Calculated properties

According to HSE06+D3(BJ), VNO2F6 (Cmmm) (at 1 GPa) has a lowest optical phonon at the zone centre (negative if imaginary) of 22.07 cm⁻¹.
According to r²SCAN, Mg2CuGa (Cmcm) has a colour CIELAB (L*) of 86, a colour CIELAB (a*) of -1, a colour CIELAB (b*) of -3 and a colour CIELAB (C*) of 3.
According to r²SCAN, Ag2InGaSeS3 (P1) has a magnetic moment of 0.00 μB/atom.
At the LDA level, magnesium metagermanate (MgGeO3) (P4mm) (remark: doubtful: it includes the strain energy of another functional's geometry) shows a formation energy of -2.10 eV/atom. In the lab, MgGeO3 (phase not stated) shows a formation enthalpy of -1208.3 kJ/mol (298 K).
According to r2SCAN+rVV10, ZnBeTe2 (P-4m2) has an electron effective mass of 0.33 m_e.
According to r²SCAN, the (10-11) surface plane of high-temperature Ba3Y(BO3)3 (top layer half a plane of YO2, then 2 O, from the bulk band edges) has a surface electron affinity of 0.66 eV.
At the r2SCAN with HSE06 band edges level, Cu on Ge's site in CuGeAsS (R3m) (in the growth that favours it most) (remark: further charges may be stable) shows a formation energy with Fermi level at valence band top (charge 0) of 1.51 eV, a formation energy with Fermi level at valence band top (charge -1) of 1.58 eV and a formation energy with Fermi level at valence band top (charge -2) of 1.78 eV.
According to r²SCAN, Rh2FeAl (Fm-3m) has a density of 8.99 g/cm³, an energy above competing phases of -10 meV/atom, a cohesive energy of 5.51 eV/atom and a states at Fermi level of 0.95 per eV per atom.
According to r2SCAN+rVV10, W(110)/LaScO3(010) (remark: this method failed a lab check: a work of adhesion's change between two substrates) has a contact angle of 121 degrees.
According to HSE06, tungsten diboride (WB2) (R-3m) has a calculated band gap of 0.00 eV. Measurements on WB2 (P63/mmc) find a band gap of 0 eV (metallic, no gap).
According to r²SCAN, Ag5PSe6 (C2/m) has a volume of 20.6 Å³/atom.
According to r²SCAN, Pt6SnBi (P4/mmm) (remark: metallic, and in good metals electrons carry most of the heat) has a bulk over shear modulus of 5.25, a longitudinal sound speed of 3.67 km/s, a transverse sound speed of 1.43 km/s, a mean sound speed of 1.62 km/s, a Debye temperature of 187 K and a minimum lattice thermal conductivity of 0.55 W/(m K).